At the r2SCAN meta-GGA level, Y4Ta2Sn3C3 (C2/c) shows a resistivity times mean free path along worst axis of 73.0 ×10⁻¹⁶ Ω m².

According to r2SCAN meta-GGA, TiTa3Nb (C2/m) has a field gradient Vzz (Ti) of 0.84 ×10²¹ V/m², a field gradient's asymmetry (Ti) of 0.63, a quadrupole coupling size (Ti) of 5.03 MHz, a highest NQR line (Ti) of 1.03 MHz, a field gradient Vzz (Nb) of 1.37 ×10²¹ V/m² and a field gradient's asymmetry (Nb) of 0.64.

According to r²SCAN with HSE06 band edges, a native N interstitial (N_i) in Mg2ZnN2 (I4/mmm) (in equilibrium with the phases into which the crystal would decompose) has a formation energy with Fermi level at valence band top (charge +1) of 2.31 eV, a formation energy with Fermi level at valence band top (charge 0) of 3.04 eV and a formation energy with Fermi level at valence band top (charge -3) of 6.46 eV.

According to r²SCAN, against HSE06's band edges, a Pt-on-Si substitution (Pt_Si) in 9R perovskite BaSiO3 has a defect's donor level, below the conduction-band bottom of 5.05 eV, a defect's acceptor level, above the valence-band top of 2.78 eV and a defect's deepest level, from the nearer band edge of 2.53 eV.

At the DD-RSH-CAM level, a Pd antisite on the Cd site (Pd_Cd) in CdPdF6 (R-3) shows a transition level above valence band (+2/+1) of 1.81 eV, a transition level below conduction band (+2/+1) of 5.47 eV, a transition level above valence band (+1/0) of 3.14 eV and a transition level below conduction band (+1/0) of 4.13 eV.

According to HSE06+BSE, PbGe2Br6 (C2/m) (remark: doubtful: the cells may differ in a second way, such as a distortion that only some of them made, so their differences needn't come from the stated change) has a binding energy of the lowest direct exciton of 1.207 eV and an energy of the lowest bright exciton of 2.972 eV.

At the r²SCAN + spin-orbit coupling level, C9H8N2O7S (P-1) shows a r2SCAN gap with the coupling of 2.08 eV.

At the r2SCAN meta-GGA level, Ca3Co4Ge4 (I-43m) shows a states at the Fermi level per eV per atom of its element (Ca 3d) of 0.30, a states at the Fermi level per eV per atom of its element (Co 3d) of 0.71, a states at the Fermi level per eV per atom of its element (Ge 4s) of 0.023 and a states at the Fermi level per eV per atom of its element (Ge 4p) of 0.36.

At the r²SCAN+rVV10 level, amorphous Si80Al20 oxide (remark: a learned potential made the glass) shows a Cahill-Pohl minimum thermal conductivity at 300 K of 1.1 W/(m K), a Cahill-Pohl minimum thermal conductivity at high temperature of 1.2 W/(m K), a longitudinal speed of sound of 6.10 km/s and a transverse speed of sound of 3.56 km/s.

According to r²SCAN+rVV10, P4/mmm CoPt(100) on Fm-3m CeO2(110) (remark: this method failed a lab check: work of separation) has a work of separation of 2.42 J/m².

At the PET-OMat-S (machine-learned potential) level, L12 Pt3Sn (Pm-3m) (-2% biaxial strain in the (001) plane) shows an energy relative to the unstrained cell of 10.27 meV/atom and a mean in-plane stress, positive in tension of -5.345 GPa.

At the r²SCAN + spin-orbit coupling level, MgSc2HfN4 (P2/m) (remark: The undoped crystal's own electrons and holes change the coefficient by 10 μV/K or more up to 10¹⁸ per cm³ at 300 K, up to 10²⁰ at 600 K and up to 10²⁰ at 900 K, and the second set's often at heavier doping and lower temperature too. Those values, of which some even have their sign reversed, hang on the gap, and on giving electrons and holes the same relaxation time. r2SCAN usually makes a gap too narrow. HSE06 gives these bands a gap of 0.72 eV) shows a undoped conductivity over relaxation time (300 K) of 0.092 ×10¹⁸ per Ω m s, a undoped conductivity over relaxation time (600 K) of 1.2 ×10¹⁸ per Ω m s and a undoped conductivity over relaxation time (900 K) of 3.6 ×10¹⁸ per Ω m s.

At the vdW-DF2 level, In8Al2P8BiSb (Pm) (+2% biaxial strain in the (010) plane) shows a calculated band gap of 0.00 eV.

According to r²SCAN+rVV10, CaLaCuTeS2 (Cmcm) has a field gradient Vzz (Te) of -12.5 ×10²¹ V/m², a field gradient's asymmetry (Te) of 0.12, a field gradient Vzz (S) of 4.58 ×10²¹ V/m², a field gradient's asymmetry (S) of 0.22, a quadrupole coupling size (S) of 7.68 MHz and a highest NQR line (S) of 3.87 MHz.

At the r²SCAN+rVV10 and HSE06 level, Rb2CoSe2 (Ibam) shows an electronic permittivity of 4.03, an ionic permittivity of 2.79, a refractive index of 2.01, a birefringence of 0.245, a reflectance below the gap of 0.112 and an electronic polarisability of 18.6 Å³ per formula unit.

According to r²SCAN+rVV10, LuOI (P4/nmm) has an electron mass (in the ab plane) of 1.5 m_e and an electron mass (along c) of 4.6 m_e.

At the r2SCAN meta-GGA level, Er2SiO4Se (Pbcm) shows a strongest infrared line of 951 cm-1, a strongest infrared line's intensity of 948 km/mol, a total infrared intensity of 5934 km/mol and a highest polar longitudinal frequency of 1007 cm-1.

At the r²SCAN+D3(BJ)-ATM level, the MoZn3 (0001) surface (P6_3/mmc) (15.5 Å film) shows a work function of 4.53 eV.

At the r2SCAN meta-GGA level, YCoGa5 (P4/mmm) shows a calculated band gap of 0.00 eV. Measurements on YCoGa5 (P4/mmm) find a band gap of 0 eV (a metal, no gap).

At the r²SCAN+U level, Ca2FeNbO6 (P21/c) (at 300 K) shows a median free path (heat carriers) of 26 nm, a median speed (heat carriers) of 3.7 km/s and a median lifetime (heat carriers) of 5.6 ps.

According to r²SCAN+rVV10, C11H19Cl2NO3RuS2 (P-1) has an electrons per atom (filled shells, N 2p) of 3.2, a band centre from the valence band top (filled shells, N 2p) of -5.61 eV, an electrons per atom (filled shells, H 1s) of 0.6, a band centre from the valence band top (filled shells, H 1s) of -6.14 eV, an electrons per atom (filled shells, Ru 4d) of 7.0 and a band centre from the valence band top (filled shells, Ru 4d) of -1.69 eV.

At the r2SCAN meta-GGA level, La3YNi8 (R3m) shows a field gradient Vzz (Y) of 0.40 ×10²¹ V/m² and a field gradient's asymmetry (Y) of 0.00.

At the r²SCAN + spin-orbit coupling level, BaPaNbO6 (P-31c) shows a valence spin splitting of 0.00 meV, a valence spin splitting coefficient α of 0.00 eV Å, a conduction spin splitting of 0.00 meV and a conduction spin splitting coefficient α of 0.00 eV Å.

At the r2SCAN meta-GGA level, beta-KBH4 shows an isochoric specific heat at 298 K of 1.33 J/(g K).

According to r2SCAN meta-GGA, mcbirneyite (Cu3V2O8) (at 600 K) has a lattice thermal conductivity of 2.1 W/(m K), an isotopically pure lattice thermal conductivity of 2.1 W/(m K), a lattice thermal conductivity in 100 nm grains of 1.9 W/(m K), a lattice thermal diffusivity of 0.67 mm²/s, an isochoric heat capacity of 3.17 MJ/(m³ K) and a heat capacity weighted anharmonic linewidth percent of frequency of 5.9.

At the r²SCAN+U shifted to the HSE06 gap level, ZnFeF5 (P21/c) shows a refractive index at long wavelengths of 1.54, an electronic permittivity of 2.38, a refractive index at 589 nm of 1.56, a birefringence at long wavelengths of 0.029, a birefringence at 589 nm of 0.033 and a Abbe number of 40.

According to rSCAN, tetragonal YC2 (I4/mmm) (-1% biaxial strain in the (001) plane) has a volume of 13.6 Å³/atom. In experiments on unstrained YC2 (I4/mmm), the volume is 13.95 Å³/atom (diffraction).

According to r²SCAN+U, CsMnPO3F3 (C2221) has a net moment of 0.00 μB/atom.

According to r2SCAN meta-GGA, the CoAs (101) surface (Pnma) has a surface energy of 1.07 J/m2.

According to DFT (PBEsol), the Sc2Hf3BP3 (10-10) surface (P6_3/mcm) has a surface energy of 1.59 J/m2.

According to r²SCAN + spin-orbit coupling, electron transport in Th3P4-type Th3Sb4 (remark: The undoped crystal's own electrons and holes change the coefficient by 10 μV/K or more up to 10¹⁹ per cm³ at 300 K, up to 10²⁰ at 600 K and up to 10²⁰ at 900 K, and the second set's often at heavier doping and lower temperature too. Those values, of which some even have their sign reversed, hang on the gap, and on giving electrons and holes the same relaxation time. r2SCAN usually makes a gap too narrow. HSE06 gives these bands a gap of 0.07 eV) has a highest power factor over relaxation time (with a coefficient of at least 100 microvolt per K, 600 K) of 9.6 ×10¹⁰ W/(m K² s).

At the r2SCAN meta-GGA level, ZnS (P3m1) shows a static permittivity of 8.5. When ZnS (phase not stated) is measured, the static permittivity is 8.4 (low frequency).